* rhombohedral Sb, +3% biaxial strain in the (10-10) plane, other dimensions held: PET-OMAD-S (machine-learned potential) (remark: without LO-TO splitting) highest zone-center phonon 141 cm⁻¹; vs measured: unstrained Sb (rhombohedral beta-phase (grey arsenic type), R-3m): highest zone-centre phonon = 149.2 cm⁻¹ (Raman spectroscopy)
* SrCa3Mg (Pm-3m, No. 221): PBEsol lattice constant a 8.372 Å
* Hf–Si–N–O glass (18.2 at.% Hf, 18.2 at.% Si, 18.2 at.% N and 45.5 at.% O), nickel substituting for silicon (NiSi), mean over sites: r2SCAN (remark: the same calculation in HSE06 failed its lab check in oxides; a learned potential made the glass) transition level above valence band (+1/0) 0.51 eV, transition level above valence band (0/-1) 0.62 eV, transition level above valence band (-1/-2) 1.40 eV, transition level above valence band (-2/-3) 3.02 eV, transition level above valence band (+1/-1) 0.57 eV
* K2Ag2SnSe4 (P2/c), neutral Se vacancy: r2SCAN change of the net moment by a vacancy 0.00 μB
* Ti2In5 (P4/mbm, No. 127), single silicon impurity atom: r2SCAN (remark: it replaces In) heat of solution at saturation 0.92 eV, change of volume -11.4 Å³ per solute atom
* TiGe3O8 (C222, No. 21): r2SCAN highest zone-centre vibration of the computed cell 840.1 cm⁻¹, energy of mixing from TiO2 and GeO2 in the I41/amd structure 15.78 meV/atom
* GeSeS (Pmm2, No. 25): r2SCAN+rVV10 energy above hull 50 meV/atom, cohesive energy 3.58 eV/atom, density 4.19 g/cm³; vs measured: GeSeS (α): density = 4 g/cm³
* CdNi2TeO6 (R3, No. 146): r2SCAN+U electron effective mass 0.33 electron masses
* Ba2Nb5O9 (P4/mmm, No. 123), fluorine substituting for oxygen (FO) (site 4 of 4), 1 in 18: BEEF-vdW (remark: doubtful: it includes the strain energy of another functional's geometry) substitution energy 1.08 eV
* Hf4AlAs (I422, No. 97): r2SCAN resistivity times mean free path along worst axis 35.3 ×10⁻¹⁶ Ω m²
* CaZn2Ti2O7 (Imm2, No. 44): r2SCAN strongest infrared line 354 cm-1, strongest infrared line's intensity 3292 km/mol, total infrared intensity 13426 km/mol, highest polar longitudinal frequency 833 cm-1
* Tl3GeF7 (Cm, No. 8): r2SCAN+rVV10 shifted to the HSE06 gap refractive index at 589 nm (perpendicular to the bc plane) 1.77, refractive index at 589 nm (along b) 1.82, refractive index at 589 nm (along c) 1.85
* BaTl2Sb (P4mm, No. 99): r2SCAN+rVV10 wavelength (dip in reflectance) 670 nm, reflectance (dip in reflectance) 47 %
* Na2CsNbO4 (I-42m, No. 121), -3% biaxial strain in the (001) plane: PET-OMAD-S (machine-learned potential) (remark: without LO-TO splitting) highest zone-center phonon 796 cm⁻¹
* Cu2CoSnS4 (I-42m, No. 121): RPBE spin moment of Co 2.07 μB
* Ca4Ni10H13 (P4/nmm, No. 129), double counting: fixed, bands: pbesol, kelvin: 600: PBEsol+DMFT at 600 K with a fixed double counting, paramagnetic paramagnet's gap by DMFT 0.0 eV, mass enhancement by DMFT 1.90, electronic heat capacity coefficient γ by DMFT, per formula unit 105.2 mJ/(mol K²), paramagnet's largest lasting local moment along one axis by DMFT 0.30 μB, largest instantaneous local moment along one axis by DMFT 1.03 μB
* La2MgO4 (I4/mmm, No. 139): r2SCAN nearest neighbours (Mg–O) 1.95 Å, nearest neighbours (La–O) 2.33 Å
* Ce2PuN2Te2 (C2/m, No. 12): r2SCAN electrons per atom (filled shells, Te 5p) 4.4, band centre from the Fermi level (filled shells, Te 5p) -2.89 eV
* SnSiS3 (P21/c): r2SCAN+rVV10 field gradient Vzz (Sn) -13.8 ×10²¹ V/m², field gradient's asymmetry (Sn) 0.06, field gradient Vzz (Si) 1.34 ×10²¹ V/m², field gradient's asymmetry (Si) 0.79
* Sc5Te2 (Cmcm, No. 63): r2SCAN magnetisation 0.082 T, spin polarisation at Fermi level 5 %
* KCe2Te4Se2 (C2/m): r2SCAN+rVV10 states at Fermi level with spin-orbit coupling 0.93 per eV per atom
* Pt6AgAuB2 (P6/mmm, No. 191): r2SCAN states at Fermi level with spin-orbit coupling 0.35 per eV per atom
* ordered Mg0.8Zn0.2Se (R3m, No. 160): r2SCAN+rVV10 lattice thermal conductivity along a at 300 K by the Boltzmann equation in r2SCAN 15.03 W/(m K), lattice thermal conductivity along b at 300 K by the Boltzmann equation in r2SCAN 15.03 W/(m K), lattice thermal conductivity along c at 300 K by the Boltzmann equation in r2SCAN 10.80 W/(m K), free path beyond which half of the heat is carried at 300 K by the Boltzmann equation in r2SCAN 69.7 nm, mean lattice thermal conductivity with one isotope of each element at 300 K by the Boltzmann equation in r2SCAN 14.57 W/(m K), share of the heat-carrying phonons' scattering that is by four-phonon collisions at 300 K by the Boltzmann equation in r2SCAN 16.0 %
* Ca3V2O6 (R-3c, No. 167): r2SCAN volume 11.8 Å³ per atom